Calculated properties

B8 BaO, barium monovacancy (V_{Ba})
functional: r2SCAN with HSE06 band edges
double acceptor level (2−/−) above E_v: 0.72 eV
double acceptor level (2−/−) below E_c: 3.09 eV

In0.375Ga0.625As/GaAs heterojunction, coherently strained to (001)-oriented GaAs
functional: HSE06 with spin–orbit coupling
conduction band offset ΔE_c (positive if lower in In0.375Ga0.625As): 0.328 eV
valence band offset ΔE_v (positive if lower in GaAs): 0.154 eV
calculated bandgap of In0.375Ga0.625As: 0.823 eV
calculated bandgap of GaAs: 1.30 eV

KMnTe2 (space group I-4m2)
functional: r2SCAN+rVV10
ε_1 at 633 nm: 2.7
imaginary relative permittivity (2nk) at 633 nm: 0.23

Fe4 Sc1 Ti1 (space group F-43m)
functional: SevenNet-0 (machine-learned potential)
minimum optical phonon frequency ω_min at the Γ point (imaginary modes negative): 132.5 cm-1

C4 Fe1 Y3 (space group Immm)
functional: r²SCAN
orbital-resolved DOS at E_F for Y 4d (eV⁻¹ per Y atom): 0.33
orbital-resolved DOS at E_F for Fe 3d (eV⁻¹ per Fe atom): 0.68
orbital-resolved DOS at E_F for C 2p (eV⁻¹ per C atom): 0.11

Al1 As1 Ga1 P1 (space group R3m)
functional: r²SCAN
V/N: 22 Å³/atom

Nb2 Ru1 V3 (space group R-3m)
functional: r²SCAN
elastic constant C11: 315 GPa
elastic constant C12: 154 GPa
elastic constant C13: 176 GPa
elastic constant C33: 347 GPa
elastic constant C44: 83.9 GPa
elastic constant C14: 9.1 GPa

In2AlN3 (space group Cmc21)
functional: r2SCAN+rVV10 with independent particles and HSE06's gap, where absorption reaches 1 per μm
threshold energy hν for an absorption coefficient of 1 per micron: 2.13 eV

As7 Gd2 Ni12 (space group P-6)
functional: r²SCAN
mean atoms-in-molecules (AIM) charge on Gd: 1.58 e
mean atoms-in-molecules (AIM) charge on Ni: 0.04 e
mean atoms-in-molecules (AIM) charge on As: -0.52 e

roquesite (CuInS2), substitutional fluorine impurity at the sulfur site (F_{S})
functional: r2SCAN with HSE06 band edges
remark: further charges may be stable
transition level (−/+) above E_v: 1.10 eV
transition level (−/+) below E_c: 0.09 eV

La1 Rh9 Sr2 (space group R-3m)
functional: r²SCAN
magnitude of e²qQ/h at the La site: 48.2 MHz
highest NQR transition frequency for La: 10.3 MHz

Cu2 Sn1 (space group P4/nmm)
functional: r²SCAN
absorption cross section per particle volume (C_abs/V) for a small sphere immersed in water, 400 to 700 nm: 16 μm²/μm³
absorption cross section per particle volume (C_abs/V) for a small sphere immersed in water, 700 to 1350 nm: 2.4 μm²/μm³

Ca3Au4 (space group R-3)
functional: r²SCAN
DOS at E_F with SOC: 0.38 per eV per atom

B7 N1 P6 (space group R3), with the lattice vectors of B7NAs6
functional: r²SCAN
total (electronic + ionic) dielectric constant: 9

C8H13N2O5P (space group Pc)
functional: HSE06
calculated band-gap energy: 4.4 eV

β-In0.25Ga1.75O3/β-Al1.5In0.5O3 heterojunction, coherently strained to (−201)-oriented β-Ga2O3
functional: a dielectric-dependent hybrid with spin–orbit coupling
remark: this method failed a lab check: barrier for holes
valence band offset ΔE_v (positive if lower in β-Al1.5In0.5O3): 0.200 eV

Al3 Ca1 Sr2 (space group P4/mmm)
functional: SevenNet-0 (machine-learned potential)
minimum optical phonon frequency ω_min at the Γ point (imaginary modes negative): 65.54 cm-1

wurtzite SiC, electrons in the conduction band
functional: HSE06 with spin–orbit coupling
thermopower at 600 K for a doping level of 1e+18 cm⁻³: -508 μV K⁻¹
thermopower at 600 K for a doping level of 1e+19 cm⁻³: -312 μV K⁻¹
thermopower at 600 K for a doping level of 1e+20 cm⁻³: -134 μV K⁻¹

Fe1 S1 (space group P63/mmc)
functional: HSE06
formation energy per atom: -0.1 eV per atom
experiment: Fe1 S1 (α, P-62c): formation enthalpy = -95.06 kJ/mol (298.15 K)

Cu2 Mg1 Se3 Si1 Te1 (space group Cm), copper monovacancy (V_{Cu}), growth conditions giving the lowest defect formation energy
functional: r2SCAN with HSE06 band edges
formation energy with the Fermi level at midgap: 0.00 eV

Pr4Mg7Ge6 (space group C2/m)
functional: r²SCAN
formation energy per atom: -0.6 eV per atom

Ga1 Li1 Pd1 Zr1 (space group F-43m), with the lattice vectors of LiZrPdAl
functional: PBEsol
calculated band-gap energy: 0.9 eV

Cu1 Ga1 Mg2 S4 (space group I-42m), substitutional lithium impurity at the magnesium site (Li_{Mg}), growth conditions giving the lowest defect formation energy
functional: r2SCAN with HSE06 band edges
remark: further charges may be stable
formation energy at the VBM for charge state 0: 0.75 eV
formation energy at the VBM for charge state -1: 1.48 eV

In1 Sb1
functional: r2SCAN+rVV10
shear modulus of elasticity: 22.5 GPa
Young's modulus: 57.9 GPa
Poisson's ratio (μ): 0.29
ρ_calc: 5.67 g/cm^3
B: 45.7 GPa
universal elastic anisotropy index: 0.60
experiment: shear modulus = 22.1 GPa (isotropic average of measured elastic constants), Young's modulus = 61.9 GPa (zincblende, isotropic polycrystal average), Poisson's ratio = 0.298 (isotropic average of measured elastic constants), density = 5770 kg/m³ (cubic -43m), bulk modulus = 47.4 GPa (zincblende)

Al1 In1 Sc2 (space group P4/mmm)
functional: r²SCAN
per-atom electron population of the occupied Sc(3d) states: 1.9
mean energy of the filled scandium 3d states measured from the Fermi level: -1.55 eV
per-atom electron population of the occupied In(5s) states: 1.1
mean energy of the filled indium 5s states measured from the Fermi level: -5.98 eV
per-atom electron population of the occupied In(5p) states: 2.4
mean energy of the filled indium 5p states measured from the Fermi level: -2.67 eV

Ge1 O8 Zr3 (space group I-42m), P = 4.5 GPa
functional: r²SCAN
hole effective mass (harmonic mean over directions): 1.954 m₀

Fe1 Hf1 Pd6 (space group P4/mmm)
functional: vdW-DF-cx
average DOS within approximately ±0.2 eV of the Fermi level: 0.448 states/eV per atom
degree of spin polarisation around E_F: -16.14 %
maximum spin magnetic moment on a single atom: 3.318 μ_B

I2 Mg2 Te1 (space group R-3m)
functional: r2SCAN+rVV10 shifted to the HSE06 gap
ordinary-ray index of refraction at a wavelength of 589 nm: 2.46
n (E ∥ c, λ = 589 nm): 2.38

Ga8 Ir1 Lu2 (space group P4/mmm), (1 1 3) surface
functional: RPBE
RPBE ΔE_ads(*N): -0.30 eV

Ir4 Sc5 Si10 (space group P4/mbm)
functional: r²SCAN
remark: metallic, and in good metals electrons carry most of the heat
bulk-to-shear modulus ratio: 2.35
v_l: 5.93 km/s
transverse sound velocity: 3.09 km/s
average speed of sound: 3.46 km/s
Debye temperature (Θ_D): 405 K
glass limit of κ_lat: 1.0 W/m-K

Bi2 In1 Pd7 Sb2 (space group C2/m)
functional: r²SCAN
R at λ = 450 nm: 63 %
R at λ = 550 nm: 68 %
R at λ = 633 nm: 70 %
R at λ = 650 nm: 71 %

F6 Fr2 K1 Mn1 (space group I4/mmm)
functional: r2SCAN+U
manganese electric field gradient (V_zz): -8.76 ×10²¹ V/m²
EFG asymmetry (Mn): 0.00
magnitude of e²qQ/h at the Mn site: 69.9 MHz
highest NQR transition frequency for Mn: 21.0 MHz